Simulation summary

1. cubic Gd2O3(110) covered by tetragonal InGaSb2(112) [zincblende (110)]: r2SCAN+rVV10 work of separation 0.55 J/m², shortest distance across 2.12 Å, interface dipole 1.18 eV
2. corundum-type Nb2Mg4O9: r2SCAN shifted to the HSE06 gap onset of direct absorption at 1 per μm 5.32 eV, calculated onset above band gap 0.04 eV, onset of direct absorption at 10 per μm 5.91 eV, direct absorption at 589 nm 0.00 per μm, efficiency of an ideal solar cell 0.5 μm thick by direct absorption 0.0 %
3. K3La3HfS8 (potassium lanthanum hafnium sulfide) [R-3m, rhombohedral]: DFT-HSE06 calculated least direct gap 3.01 eV, calculated band gap with spin-orbit coupling 2.96 eV, calculated least direct gap with spin-orbit coupling 2.96 eV
4. 1T-tin diselenide, +0.75% (10-10) biaxial strain: HSE06+D3 calculated band gap 1.4 eV; vs experiment: unstrained SnSe2 (P-3m1): band gap 1.2 eV (300 K, optical absorption)
5. stannite InZn2CuS4: DFT-r2SCAN band gap's slope at 300 K (by vibrations at a fixed lattice) -0.28 meV/K, band gap's zero point shift (by vibrations at a fixed lattice) -74 meV, band gap's shift at 300 K (by vibrations at a fixed lattice) -127 meV
6. C32H28N6NiO4 [P-1]: r2SCAN+rVV10 mean Bader basin volume (N) 11.9 Å³, mean Bader basin volume (H) 6.4 Å³, mean Bader basin volume (Ni) 10.0 Å³, mean Bader basin volume (C) 10.7 Å³, mean Bader basin volume (O) 14.8 Å³
7. Zr-Ti-Zn compound Zr2TiZn3 [P4/mmm, tetragonal], (100) face, terminated by half a plane of Zn over Zr2Ti: DFT-r2SCAN work function 4.1 eV
8. Fe5Si (iron silicide) [P-62m, hexagonal]: DFT-PBEsol formation energy -0.2 eV per atom
9. cubic BAs(110) covered by tetragonal FePd(100): r2SCAN+rVV10 (remark: this method failed a lab check: work of separation) work of separation 2.15 J/m²
10. Rb2CuVS4 (rubidium copper vanadium sulfide) [Fddd, orthorhombic]: r2SCAN + SOC (remark: The undoped crystal's own electrons and holes change the coefficient by 10 μV/K or more up to 10¹⁸ per cm³ at 900 K, and the second set's often at heavier doping and lower temperature too. Those values hang on the gap, and on giving electrons and holes the same relaxation time. r2SCAN usually makes a gap too narrow) undoped Seebeck coefficient (a, 900 K) 472 μV/K, undoped Seebeck coefficient (b, 900 K) -305 μV/K
11. CdIn2SnAs4 (cadmium indium tin arsenide) [I-42m, tetragonal], holes: r2SCAN + SOC (remark: The undoped crystal's own electrons and holes change the coefficient by 10 μV/K or more up to 10¹⁹ per cm³ at 300 K, up to 10¹⁹ at 600 K and up to 10²⁰ at 900 K, and the second set's often at heavier doping and lower temperature too. Those values, of which some even have their sign reversed, hang on the gap, and on giving electrons and holes the same relaxation time. r2SCAN usually makes a gap too narrow. HSE06 gives these bands a gap of 0.30 eV) Seebeck coefficient at 600 K (doping 1e+18 per cm³) -44 μV/K, Seebeck coefficient at 600 K (doping 1e+19 per cm³) 175 μV/K, Seebeck coefficient at 600 K (doping 1e+20 per cm³) 184 μV/K, Seebeck coefficient at 600 K (doping 1e+21 per cm³) 79 μV/K
12. ZrCu2Zn3 [P63/mmc]: DFT-r2SCAN resistivity times mean free path along worst axis 21.7 ×10⁻¹⁶ Ω m²
13. FrLiF2 [C2/c]: r2SCAN shifted to the HSE06 gap refractive index at long wavelengths 1.54, electronic permittivity 2.37, refractive index at 589 nm 1.55, birefringence at long wavelengths 0.012, birefringence at 589 nm 0.012, Abbe number 78
14. NaTlInCl3 (sodium thallium indium chloride) [P2_1/m, monoclinic]: r2SCAN+rVV10 electron effective mass 0.29 electron masses
15. Ca-Y-Pt compound Ca3YPt4 [Pm, monoclinic]: r2SCAN, intrinsic part, bands filled at 300 K spin Hall conductivity in r2SCAN 116 ħ/e S/cm, spin Hall conductivity in r2SCAN with the spin along its own flow 252 ħ/e S/cm
16. MnAu2F8 (manganese gold fluoride) [P-1, triclinic]: r2SCAN+U+rVV10 shifted to the HSE06 gap refractive index at 589 nm (at 42° from b) 0.62, refractive index at 589 nm (at 47° from a) 1.60, refractive index at 589 nm (at 43° from c) 1.82
17. KNaV4O9·2H2O [C2/c]: r2SCAN+U elastic constant (C11) 115 GPa, elastic constant (C12) 20.5 GPa, elastic constant (C13) 40.1 GPa, elastic constant (C22) 52.1 GPa, elastic constant (C23) 34.5 GPa, elastic constant (C33) 135 GPa
18. LiRuBr6 (lithium ruthenium bromide) [C2/m, monoclinic]: r2SCAN+rVV10 nearest neighbours (Ru–Br) 2.44 Å, nearest neighbours (Li–Br) 2.58 Å
19. C8H5F [P2_1, monoclinic]: r2SCAN+rVV10 electron mass (at 18° from c) 1.9 m_e, electron mass (along b) 3.0 m_e, electron mass (at 18° from the normal to the bc plane) 9.3 m_e
20. V2AgO6 (vanadium silver oxide) [P-1, triclinic]: PET-OMat-S (machine-learned potential) lowest optical phonon at the zone centre (negative if imaginary) 90.91 cm⁻¹
21. Pb2BiAlS5 [Cmc21]: DFT-r2SCAN quadrupole coupling size (Al) 4.87 MHz, highest NQR line (Al) 1.42 MHz
22. NiPd6Sb (nickel palladium antimonide) [C2/m, monoclinic]: DFT-r2SCAN nearest neighbours (Ni–Pd) 2.62 Å, nearest neighbours (Pd–Pd) 2.67 Å, nearest neighbours (Pd–Sb) 2.70 Å
23. AgAuCu3In [P3m1]: PET-OMat-S (machine-learned potential) (remark: without LO-TO splitting) highest zone-center phonon 179 cm⁻¹
24. Li-Zr-In compound LiZr3In4 [P4/mmm, tetragonal]: anisotropic Eliashberg theory in r2SCAN superconducting temperature by anisotropic Eliashberg theory in r2SCAN, with any correction for spin-orbit coupling 0.0 K